| formula | symmetry | case | functional | electronic heat capacity coefficient [mJ/(mol K²)] | experiment |
|---|---|---|---|---|---|
| Zr<sub>4</sub>Ti<sub>4</sub>Si<sub>3</sub>Ge | I4mm, tetragonal | - | PBEsol+DMFT | 33.13 | - |
| NbIr | Cmmm, orthorhombic | - | PBEsol+DMFT | 3.910 | - |
| CoPt<sub>3</sub>Ni<sub>2</sub> | C2/m, monoclinic | - | PBEsol+DMFT | 71.94 | - |
| ordered Cr<sub>4</sub>In<sub>0.5</sub>Ga<sub>0.5</sub> | P4/m, tetragonal | +1.5% shear strain between [110] and [001] | PBEsol+DMFT | 13.110 | - |
| D019 Ni<sub>3</sub>In | - | - | PBEsol+DMFT | 28.436 | Sommerfeld coefficient = 51.6 mJ/(mol K²) (with the phonons' share taken from Ni₃Sn, at a low temperature, from the heat capacity, on a sintered polycrystal) |
| CrCo<sub>4</sub>Rh<sub>2</sub>Pd | P-4m2, tetragonal | - | PBEsol+DMFT | 55.560 | - |
| SrNbO3 | R-3c | - | PBEsol+DMFT | 4.250 | - |
| Co<sub>2</sub>Pt<sub>4</sub>AuPd | P4mm, tetragonal | - | PBEsol+DMFT | 109.76 | - |
| Ta<sub>7</sub>Mo | P4/mmm, tetragonal | -1% biaxial strain in the (001) plane | PBEsol+DMFT | 22.408 | - |
| V<sub>2</sub>Ni<sub>3</sub> | Cmcm, orthorhombic | - | PBEsol+DMFT | 31.805 | - |
| RuPdP | F-43m, cubic | - | PBEsol+DMFT | 3.222 | - |
| Ta<sub>7</sub>V | Pmmm, orthorhombic | -1.6% biaxial strain in the (100) plane | PBEsol+DMFT | 28.776 | - |
| TiNbZn4 | F-43m | - | PBEsol+DMFT | 22.362 | - |
| VF<sub>2</sub>Cl<sub>2</sub> | P2/c, monoclinic | at 4.5 GPa | PBEsol+DMFT | 77.10 | - |
| HfTaTi<sub>3</sub>Ir | R3m, rhombohedral | - | PBEsol+DMFT | 20.094 | - |
| NbAsS | Immm, orthorhombic | -1.5% uniaxial strain along [001] | PBEsol+DMFT | 6.147 | - |
| La<sub>3</sub>Co<sub>3</sub>Bi | P6<sub>3</sub>/m, hexagonal | - | PBEsol+DMFT | 54.264 | - |
| Cu<sub>3</sub>CdZn<sub>2</sub>S<sub>6</sub> | P3m1, trigonal | - | PBEsol+DMFT | 14.89 | - |
| Mn<sub>3</sub>Mo | Immm, orthorhombic | -1.6% biaxial strain in the (001) plane | PBEsol+DMFT | 55.64 | - |
| ZrMnGe | - | (001) thin film, about 14 Å thick (on the ordered crystal's own axes) | PBEsol+DMFT | 18.342 | - |
| Ti<sub>3</sub>RhCo<sub>2</sub> | P4/mmm, tetragonal | - | PBEsol+DMFT | 25.392 | - |
| MnGa<sub>6</sub> | Cmcm, orthorhombic | - | PBEsol+DMFT | 5.159 | - |
| Ti<sub>3</sub>Au<sub>5</sub> | P4/mmm, tetragonal | - | PBEsol+DMFT | 26.024 | - |
| Mg2Sc2Co | I4/mmm | at 2 GPa | PBEsol+DMFT | 12.705 | - |